Simulation summary

crystal; space group; theory; result; lab value
TiVF₆; R-3; r2SCAN+U; volume 13.8 Å³ per atom; -
β1-NiZn; P4/mmm; PBEsol; "lattice constant a 2.669 Å; lattice constant c 3.228 Å; density 8.960 g/cm³; mean distance to the nearest neighbour 2.483 Å"; a = 2.751, c = 3.211 Å (tetragonal)
FeAsO₄; P3₁21; r2SCAN; share of O p in the valence edge 71 %; -
CuP4S3I; P-1; r2SCAN+rVV10; "density 3.04 g/cm³; energy above competing phases 14 meV/atom; cohesive energy 3.43 eV/atom"; -
BaAlBO₄; P31c; r2SCAN; "density 4.47 g/cm³; cohesive energy 6.40 eV/atom"; -
HO–Si(O)(O)–S–Si–SH dimers at +0.5% strain; -; PBE; "strain and crowding energy 1.36 eV per dimer; ionisation energy 5.17 eV"; -
MoO₂F; P4/mmm; r2SCAN+rVV10; "density 4.27 g/cm³; cohesive energy 5.41 eV/atom; states at Fermi level 0.175 per eV per atom"; -
zinc-blende AlAs; -; PBE; volume 23.6 Å³ per atom; volume = 22.67 Å³/atom (diffraction)